1. InRuNb₆ [No. 200], Au_Ru center, 1 in every 4 substituted: r²SCAN average DOS within approximately ±0.4 eV of the Fermi level 0.857 states/eV per atom
2. BiAlPt₂Zr₂ [No. 122]: r²SCAN in-plane (ab) hole effective mass 1.6 m₀, effective mass of holes in the c direction 2.4 m₀
3. SnBaS₂ [No. 62]: r2SCAN+rVV10 mean atomic volume 29.8 Å3/atom [measured: SnBaS2 (P21/c): volume 28.57 Å³/atom (diffraction)]
4. Fm-3m Al(100) on Fm-3m NaCl(100): r2SCAN+rVV10 shortest nearest-neighbor distance across the interface 3.28 angstrom, interfacial dipole shift 0.683 eV
5. Mg2Zr3O8 [C2/m]: r²SCAN (remark: doubtful) directional harmonic mean hole mass ⟨1/mh*⟩⁻¹ 1.834 m₀
6. Pt₃FeLa₂Ge₄ [No. 115]: r²SCAN bulk modulus B0 127 GPa
7. C₁₀H₈I₂N₂Pt [No. 15], at 1.5 GPa: HSE06+D3 mean atomic volume 12.0 Å3/atom [measured: C10H8I2N2Pt (C2/c) at ambient pressure: volume 13.24 Å³/atom (295 K, diffraction)]
8. Sc₂Rb₂F₄Br₃Cl [No. 107], (001) biaxial strain, ε∥ = -4.5%, ε⊥ = 0: r²SCAN average distance from each atom to its closest neighbor 2.390 angstrom, shortest Sc–neighbor distance in the first coordination shell 1.942 angstrom, maximum distance from Sc to its first-shell neighbors 1.942 angstrom
9. V14MoAl [P4/mmm]: r²SCAN electric field gradient Vzz at Al 0.19 ×10²¹ V/m², Al-site field-gradient asymmetry parameter 0.00, Al NQCC (absolute value) 0.658 MHz, highest Al NQR frequency 0.197 MHz
10. a-Hf₀.₅Ti₀.₂₂Zr₀.₁₈Si₀.₁O₂: r2SCAN with HSE06's shift (remark: a learned potential made the glass) theoretical Tauc bandgap Eg 4.415 eV, RI at 633 nm 2.116
11. Ba₄P₂O [No. 64]: r2SCAN+rVV10 mean atomic volume 31.4 Å3/atom
12. GaNb₂P [No. 166]: LDA average DOS within approximately ±0.2 eV of the Fermi level 0.599 states/eV per atom, Fermi-surface average of vF 4.101 10⁵ m/s
13. I4/m Nb4N5(100) on R-3m Bi2Se3(0001): r2SCAN+rVV10 with HSE06 band edges (remark: this method failed a lab check: a barrier's change between two metals on one substrate) p-type SBH 0.67 eV
14. Cu4HfTe4 [I-42m], at 600 K: r2SCAN+rVV10 cutoff frequency for 50% of the phonon heat transport in 100 nm grains 37 cm⁻¹, cutoff frequency for 90% of the phonon heat transport in 100 nm grains 68 cm⁻¹
15. Sn₂Pd₃Ni [No. 72]: r²SCAN E_form -0.38 eV per atom
16. Sc₅RbTe₈ [No. 12], 600 K: r2SCAN+rVV10 a-axis phonon thermal conductivity κph 0.48 W/mK, lattice thermal conductivity along the b axis 0.86 W/mK, lattice thermal conductivity along the c axis 0.42 W/mK
17. PdTeSe [P3m1]: r2SCAN+rVV10 elastic stiffness constant C11 131 GPa, elastic stiffness constant C12 57.7 GPa, elastic stiffness constant C13 45.1 GPa, elastic stiffness constant C33 77.3 GPa, elastic stiffness constant C44 18.0 GPa, elastic stiffness constant C14 -7.9 GPa
18. Ba₄P₂ClBr [No. 10]: GAM theoretical Eg (direct) 1.403 eV
19. C₁₇H₁₇BrO₄ [No. 2]: r2SCAN+rVV10 energy above the ground-state hull 238 meV per atom, atomization energy per atom 4.90 eV per atom, ρ_calc 1.57 g/cm^3
20. GaPtCoMn [No. 216]: r²SCAN E_form -0.53 eV per atom
21. Al₄Ta [No. 87]: r²SCAN Ta 5d PDOS at EF (states/eV/Ta atom) 0.93, Al 3p PDOS at EF (states/eV/Al atom) 0.32
22. Ga₂Co (0 1 0) [No. 63], film 12.6 angstroms in thickness: PBEsol work function φ 4.04 eV
23. Dy-211 (CuDy₂BaO₅): r2SCAN and PBEsol+U highest infrared-active longitudinal optical mode frequency 610 cm⁻¹
24. ZrHfO₄ [No. 7], W_Hf–V_Hf, ordered alloy structure: HSE06 (remark: W_Hf–v_Hf can rearrange into a lower defect; v_Hf can rearrange into a lower defect; a level of W_Hf–v_Hf may be missing) binding energy Eb for EF = Ev + Eg/2 (positive if bound) 1.69 eV
25. VO₁₂S₃ [No. 2]: r2SCAN+rVV10 electric field gradient Vzz at V -3.92 ×10²¹ V/m², V-site field-gradient asymmetry parameter 0.86, V NQCC (absolute value) 4.92 MHz, highest V NQR frequency 0.971 MHz
26. ZrInTe [No. 129]: r²SCAN CIELAB lightness 69, CIE a* 0.00, CIELAB b* (+ yellow, − blue) -5, CIELAB chroma C* 5
27. K2SrTa2O7 [I4/mmm]: HSE06 theoretical bandgap energy 3.61 eV [measured: optical gap 3.8 eV (roughly, at an unstated temperature, by diffuse reflectance, on a powder)]
28. a-Ge₂₈S₃₃Se₃₉: r2SCAN+rVV10 (remark: a learned potential made the glass) density d 3.43 g/cm^3
29. A15 PtMo₃ [No. 223]: r²SCAN ε1 at 633 nm -9.3, ε″(633 nm) 46
30. Sc3NbBe4Si4 [P-3m1], (01-13) surface: r²SCAN specific surface energy 1.79 J m⁻²
31. Ba2SrCaO4 [P4/mmm]: r²SCAN (remark: doubtful: two programs disagree under PBEsol) energy relative to the composition-weighted average of Sr₃CaO₄ and Ba₃CaO₄ in their Pm3̄m forms 31.38 meV per atom
32. NiNbHfGe₂ [No. 12]: r²SCAN density of states at the Fermi level with spin-orbit coupling 0.46 per eV per atom